Within HSE06, LiNaTeCl₆ [P-31c, #163] is found to have a calculated least direct gap of 4.00 eV, a calculated band gap with spin-orbit coupling of 3.59 eV and a calculated least direct gap with spin-orbit coupling of 3.64 eV. the Ti-Pt-In-Bi compound Ti₂Pt₂InBi [I-42d, #122] was studied in HSE06, where its calculated least direct gap equals 1.17 eV, its calculated band gap with spin-orbit coupling equals 1.12 eV and its calculated least direct gap with spin-orbit coupling equals 1.12 eV. Within HSE06, SnSiO₄ [I4₁/amd, #141] is found to have a calculated least direct gap of 4.25 eV. Cd(NH3)2S [C2/c] was studied in HSE06, where its calculated least direct gap equals 3.56 eV and its calculated band gap with spin-orbit coupling equals 2.91 eV. RhMnGeO₆ [P4₂nm, #102] was studied in HSE06, where its calculated least direct gap equals 1.50 eV. Within HSE06, Rb₂Li₂ZrO₄ (rubidium lithium zirconium oxide) [C2/m, #12] is found to have a calculated least direct gap of 5.28 eV and a calculated band gap with spin-orbit coupling of 5.10 eV. C₈H₁₀Cl₂N₆Zn [C2/c, #15] was studied in HSE06, where its calculated least direct gap equals 4.10 eV and its calculated band gap with spin-orbit coupling equals 3.93 eV. K₃NdSm₂O₆ (potassium neodymium samarium oxide) [C2/m, #12] was studied in HSE06 (remark: 4f levels left out), where its calculated least direct gap equals 5.32 eV. BaHgCdBr₆ (barium mercury cadmium bromide) [P312, #149] was studied in HSE06, where its calculated least direct gap equals 3.49 eV, its calculated band gap with spin-orbit coupling equals 3.24 eV and its calculated least direct gap with spin-orbit coupling equals 3.39 eV. Within HSE06, C₁₂H₁₀CuN₆O₃ [P-1, #2] is found to have a calculated least direct gap of 2.94 eV. Hg₂BrF₂ [P-1, #2] was studied in HSE06, where its calculated least direct gap equals 3.01 eV, its calculated band gap with spin-orbit coupling equals 2.77 eV and its calculated least direct gap with spin-orbit coupling equals 2.98 eV. Within HSE06, Pb₂LiIO₆ [C2/m, #12] is found to have a calculated least direct gap of 4.25 eV, a calculated band gap with spin-orbit coupling of 3.85 eV and a calculated least direct gap with spin-orbit coupling of 3.87 eV. PbO [Fmm2] was studied in HSE06, where its calculated least direct gap equals 2.98 eV, its calculated band gap with spin-orbit coupling equals 2.57 eV and its calculated least direct gap with spin-orbit coupling equals 2.83 eV. When PbO (P4/nmm) is measured, the smallest direct gap is 2.84 eV (300 K, optical absorption). When PbO (tetragonal, P4/nmm) is measured, the band gap is 1.9 eV (indirect). Within HSE06, K3FeV2O8 [P-3m1] is found to have a calculated least direct gap of 3.36 eV. TlNpO4 [P21/c] was studied in HSE06, where its calculated least direct gap equals 2.89 eV and its calculated band gap with spin-orbit coupling equals 2.35 eV. CuNi2O4 [C2/c] was studied in r²SCAN+U, where its calculated least direct gap equals 0.58 eV. Within r2SCAN, Mg₃NF₃ [Pm-3m, #221] is found to have a calculated least direct gap of 4.47 eV. LaAlSe₂ (lanthanum aluminum selenide) [Pm, #6] was studied in r2SCAN, where its calculated least direct gap equals 1.17 eV. ZrSiO₄ [I4₁/amd, #141] was studied in HSE06, where its calculated least direct gap equals 6.77 eV, its density equals 4.66 g/cm³ and its energy above competing phases equals -20 meV/atom. Experiment gives it a density of 4.7 g/cm³ (zircon, mineral). Within HSE06, Co₂Na₂B₁₂O₂₁ [C2/c, #15] is found to have a calculated least direct gap of 4.86 eV. BiSe₂ (bismuth selenide) [C2/m, #12] was studied in r²SCAN+rVV10, where its calculated least direct gap equals 0.99 eV and its calculated band gap with spin-orbit coupling equals 0.48 eV. Ta₂Rb₃AsS₁₁ [Cc, #9] (using the r2SCAN-rVV10 relaxed structure) was studied in G0W0 from HSE06, where its calculated least direct gap equals 3.62 eV. As measured, it has an optical gap of 2.21 eV (powder, electronic absorption spectroscopy). Within r2SCAN, Na₂Zn(SeO₄)₂·2H₂O [P-1, #2] is found to have a calculated least direct gap of 4.25 eV. TlAg3HfTe4 [P-43m] was studied in HSE06, where its calculated least direct gap equals 2.74 eV, its calculated band gap with spin-orbit coupling equals 2.06 eV and its calculated least direct gap with spin-orbit coupling equals 2.54 eV.